| Formula | Symmetry | Case | Method | Result | lab value |
|---|---|---|---|---|---|
| K3CuO2 (potassium copper oxide) | P41212, No. 92 | - | r2SCAN+U, at 300 K with vibrations | r2SCAN+U volume at 300 K including vibrational effects 20.64 Å^3/atom | - |
| beryllium oxide | P63/m, No. 176 | (10-10) slab, terminated by BeO over Be, from the bulk band edges | HSE | CBM depth below vacuum 0.16 eV | BeO (P63mc): surface electron affinity 1.5 eV |
| GdCoC2 | Amm2 | - | r²SCAN | absorption cross section per particle volume (C_abs/V) for a small sphere immersed in water, 400 to 700 nm 13 μm²/μm³; absorption cross section per particle volume (C_abs/V) for a small sphere immersed in water, 700 to 1350 nm 6.6 μm²/μm³ | - |
| Ba-Pt compound BaPt | P63/mmc, No. 194 | electrons as charge carriers | HSE06 + spin-orbit coupling | S (300 K, doping 1e+18 cm⁻³) -16 μV/K; S (300 K, doping 1e+19 cm⁻³) -17 μV/K; S (300 K, doping 1e+20 cm⁻³) -19 μV/K; S (300 K, doping 1e+21 cm⁻³) -25 μV/K | - |
| rutile SnO2 | P42/mnm | - | r2SCANh | theoretical E_gap 2.79 eV | band gap 3.8 eV (rutile, powder, UV-vis-NIR diffuse reflectance) |
| V-Mo compound V6Mo | R-3, No. 148 | - | MACE-MPA-0 (machine-learned potential) | bulk elastic modulus 193 GPa | - |
| Ta-Ru-Pt compound Ta2Ru3Pt2 | C2/m, No. 12 | - | r²SCAN | λ at the reflectance dip 420 nm; R at the reflectance dip 56 % | - |
| K3Nd2YSe6 (potassium neodymium yttrium selenide) | C2/m, No. 12 | - | r2SCAN+rVV10 shifted to the HSE06 gap | refractive index along c* at a wavelength of 589 nm 2.31; refractive index along the b axis at 589 nm 2.49; refractive index na at 589 nm 2.49 | - |
| Mg-Co-In compound Mg2CoIn | Cmcm, No. 63 | - | r²SCAN | volume magnetization μ0M 0.21 T; spin polarization P at the Fermi energy -45 % | - |
| Sb4S5Cl2 | Pnma | - | r2SCAN+rVV10 shifted to the HSE06 gap | refractive index in the long-wavelength limit 2.67; electronic contribution to the dielectric constant 7.14; refractive index n (λ = 589 nm) 2.90; Δn(λ → ∞) 0.229; Δn(589 nm) 0.291; direct-transition absorption onset at α = 1 × 10⁴ cm⁻¹ 2.80 eV | - |
| CdSe2O5 | C2/c | - | r²SCAN | shear elastic modulus 15.6 GPa; E 41.2 GPa; Poisson ratio 0.32; mass per unit volume 4.79 g cm⁻³; hydrostatic bulk modulus 31.7 GPa; elastic anisotropy (universal index) 4.5 | - |
| CrNb4V2SiO20 | P2 | - | r²SCAN | magnetic moment per atom 0.00 μB/atom | - |
| Zr-Zn-Sn compound Zr3Zn4Sn2 | C2/m, No. 12 | - | r²SCAN | N(EF) 0.19 per eV per atom | - |
| Mg-Co-Ga compound Mg2Co3Ga4 | Fmmm, No. 69 | - | r²SCAN | logarithmic derivative of the magnetic moment with respect to volume 0.67; hydrostatic bulk modulus 99.0 GPa | - |
| Ga2SiSe | I-42d, No. 122 | sheared by +4.5% between the [100] and [001] axes | GGA-PBEsol | lowest photon energy hν with α ≥ 10 μm⁻¹ 1.651 eV; reflectance at 589 nm 43.93 %; refractive index n (λ = 589 nm) 4.255; extinction coefficient k at 589 nm 1.655; refractive index n (λ = 193 nm) 1.016; extinction coefficient k at 193 nm 2.466 | - |
| Zn4(P2S6)3 | C2/m, No. 12 | - | HSE | theoretical smallest direct gap 2.82 eV; theoretical energy gap including spin-orbit interaction 2.77 eV | - |